Crystal & Symmetry & System & Functional & Remark & Result & experimental value \\
\hline
Au–InAs (110) interface & - & - & r2SCAN meta-GGA & - & γ_int 0.478 J m⁻² & - \\
CsCl-type MnRh & - & - & r2SCAN meta-GGA & - & closest Mn–Rh contact distance 2.63 Å & - \\
Ba2YVO6 & Fm-3m, No. 225 & - & r2SCAN meta-GGA & - & E above hull 99 meV/atom; E_coh per atom 6.19 eV/atom; ρ_calc 6.03 g cm⁻³ & - \\
Ba3SrO4 & Cmmm, No. 65 & K_Ba center, 2a site (0, 0, 0), most favorable growth conditions for the defect & r2SCAN with HSE06 band edges & further charges may be stable & formation energy at the VBM for charge state +1 1.01 eV & - \\
Ba2Mg12Si7 & P-3, No. 147 & - & r2SCAN meta-GGA & - & avg. Bader vol. (Ba) 27.7 Å^3; avg. Bader vol. (Mg) 7.3 Å^3; avg. Bader vol. (Si) 45.9 Å^3 & - \\
CaTa2O6 & C2/m, No. 12 & (010) surface, outermost layer CaTa2O6, subsurface CaTa2O6 & r2SCAN meta-GGA & - & ESS − EV (filled surface states) 0.46 eV; empty surface state depth below EC 0.12 eV; isotropic part of the surface stress tensor (positive for tension) 1.2 N/m & - \\
Ag2MgSnSe4 & I-42m & - & r2SCAN + SOC & The undoped crystal's own electrons and holes change the coefficient by 10 μV/K or more up to 10¹⁸ per cm³ at 600 K and up to 10¹⁹ at 900 K, and the second set's often at heavier doping and lower temperature too. Those values, of which some even have their sign reversed, hang on the gap, and on giving electrons and holes the same relaxation time. r2SCAN usually makes a gap too narrow. HSE06 gives these bands a gap of 0.97 eV & intrinsic Seebeck coefficient at room temperature -553 uV/K; intrinsic Seebeck coefficient at 600 K -268 uV/K; intrinsic Seebeck coefficient at 900 K -173 uV/K & - \\
Pd2CuAg & P6_3/mmc, No. 194 & - & r2SCAN meta-GGA & - & computed electronic band gap 0.0 eV & - \\
HfZrTaSe6 & Cm, No. 8 & - & vdW-DF-C09 & - & mean density of states in a window of roughly ±0.2 eV centred on EF 0.348 states/eV per atom & - \\
Ir2Te3Se3 & Pmn2_1, No. 31 & neutral Vac_Te center, Te-rich limit & r2SCAN+rVV10 & - & formation energy E_f 2.6 eV & - \\
Ni3Ga2Al & P-6m2, No. 187 & - & r2SCAN meta-GGA & - & total magnetic moment per atom 0.0 μB per atom & - \\
SiBr2Cl & C2/m, No. 12 & - & HSE06 hybrid DFT & - & total magnetic moment per atom 0.0 μB per atom & - \\
NiPdO3 & R-3, No. 148 & - & r2SCAN+U and HSE06 & - & band center of the strongest IR absorption 557 1/cm; integrated IR intensity (strongest peak) 791 km/mol; total IR intensity 2337 km/mol; max. polar LO freq. 652 1/cm & - \\
CsLi2CeCl6 & R-3, No. 148 & - & PBE0 & - & computed electronic band gap 5.7 eV & - \\
Mn2Nb2Cr3Ru & Pmmm, No. 47 & - & DFT-LDA & doubtful & mean density of states in a window of roughly ±0.2 eV centred on EF 0.771 states/eV per atom; spin polarisation of the electronic states near the Fermi level 39.30 %; maximum atom-resolved spin moment 2.600 μB & - \\
AgCuF3 & I4/mmm & - & r2SCAN meta-GGA & - & closest Cu–F contact distance 1.86 Å; closest Ag–F contact distance 2.79 Å & - \\
HgInBF4 & C2/m & - & HSE06 hybrid DFT & - & computed electronic band gap 1.0 eV & - \\
Pd3In2S2 & R-3m, No. 166 & neutral Vac_S center, 28-atom cell, μi = μi(pure element) & MS-B86bl & doubtful: it includes the strain energy of another functional's geometry & formation energy E_f 1.6 eV & - \\
Sr2BiAmO6 & P2_1/c, No. 14 & - & r2SCAN meta-GGA & - & mean atoms-in-molecules (AIM) charge on Sr 1.62 e; mean atoms-in-molecules (AIM) charge on Bi 1.98 e; mean atoms-in-molecules (AIM) charge on Am 2.36 e; mean atoms-in-molecules (AIM) charge on O -1.27 e & - \\
Sr2Pd3Bi & R-3m, No. 166 & - & r2SCAN meta-GGA & - & ε2 at 3 eV excluding the intraband (Drude) term 6.0; ε2 at 5 eV excluding the intraband (Drude) term 5.9 & - \\
Ag2O (110) [Pn-3m]/InBr (110) [Cmcm] & - & - & r2SCAN+rVV10 with HSE06 band edges & - & valence band step from InBr to Ag2O -0.72 eV; conduction band step from InBr to Ag2O -1.00 eV & - \\
V2Rh3Pd & Cmmm, No. 65 & - & r2SCAN + SOC & - & magnetocrystalline anisotropy constant 0.20 MJ/m³; magnetic anisotropy energy (MAE) 0.050 meV per magnetic atom; anisotropy field Ba 2.2 T; hardness parameter κ 2.22; theoretical limit of the magnetic energy product (BH)_max 10 kJ/m³; spin contribution to the magnetization 0.22 T & - \\
Sr2CaZn & P4mm, No. 99 & - & PBEsol+D3(BJ) & doubtful: it includes the strain energy of another functional's geometry & ΔHf 0.0 eV/atom & - \\
LaCuAsO & P4/nmm, No. 129 & - & r2SCAN meta-GGA & - & V/N 18 Å^3/atom & - \\
AgGaO2 & I-42d, No. 122 & - & r2SCAN meta-GGA & - & V/N 14 Å^3/atom & AgGaO2 (Pna21): volume = 13.59 Å³/atom (293 K, diffraction) \\
NiAs-type MgTe & - & (11-20) biaxial strain, ε = +3% & DFT-LDA & - & computed electronic band gap 0.6 eV & unstrained MgTe (phase not stated): band gap = 3.49 eV \\
Ti4AuSiC2 & P-6m2, No. 187 & - & r2SCAN meta-GGA & - & ε2 at 0.5 eV excluding the intraband (Drude) term 46; ε2 at 0.75 eV excluding the intraband (Drude) term 51; ε2 at 1 eV excluding the intraband (Drude) term 53; ε2 at 1.25 eV excluding the intraband (Drude) term 33; ε2 at 1.5 eV excluding the intraband (Drude) term 25; ε2 at 2 eV excluding the intraband (Drude) term 16 & - \\
PrTlMo2O8 & P4/nnc, No. 126 & W_Mo center, 1 out of 4 & Hartree-Fock & - & total spin magnetic moment of the cell 4 μB; maximum atom-resolved spin moment 1.936 μB & - \\
MgPd3Ag & C2/c, No. 15 & - & r2SCAN meta-GGA & - & V/N 16 Å^3/atom & - \\
NbReS4 & P-1, No. 2 & sheet, 2L & HSEsol & doubtful & computed direct band gap 0.426 eV & NbReS4 (alloy, P-6m2): optical gap = 1.03 eV (1 layer, FTIR absorption onset) \\
C15 CaIr2 & - & (111) surface & RPBE & - & RPBE ΔE_ads(*N) -0.43 eV & - \\
YAl5 & P6_322, No. 182 & - & r2SCAN meta-GGA & - & unscreened free-carrier plasma energy ħω_p 4.13 eV; minimum principal-axis bare plasma energy ħω_p,min 3.34 eV; lowest plasmon energy ħω_pl 15.03 eV; localised surface plasmon Q factor (−ε1/ε2) for 633 nm light 0.63; solar energy absorption of an opaque layer 25 %; luminous transmittance of a 10 nm thick film 11 % & - \\